DFT results

At the r²SCAN level, orthorhombic lutetium sesquiselenide (No. 70) shows a bulk elastic modulus of 48 GPa. At the PBEsol with the coupling to phonons level, tetragonal YPt5P (No. 123) shows a γ of 4.06 mJ/(mol K²). According to GGA-PBEsol, HfPdSi (F-43m) has a volume per atom of 18.0 Å^3/atom. Measurements on HfPdSi (Pnma) find a volume of 16.05 Å³/atom (diffraction). According to r2SCAN+rVV10, fluorite calcium difluoride has a hole conductivity effective mass (directional harmonic mean) of 1.954 m₀. At the PBE+D3(BJ) level, a freestanding sheet of rhombohedral dithallium oxide (No. 166) (4 layers) shows a cleavage energy of 0.41 J/m². According to r²SCAN, B2 TiTc has a calculated density of 8.20 g/cm^3, a crystal binding energy relative to isolated atoms of 6.00 eV atom⁻¹ and a density of states at the Fermi level of 0.79 per eV per atom. At the r2SCAN+D4 level, triclinic C5H5NBrCl (No. 2) shows an enthalpy of formation of -0.13 eV atom⁻¹. At the GGA-PBEsol level, tetragonal SbGa2AlN4 (No. 115) shows a volume per atom of 12.6 Å^3/atom.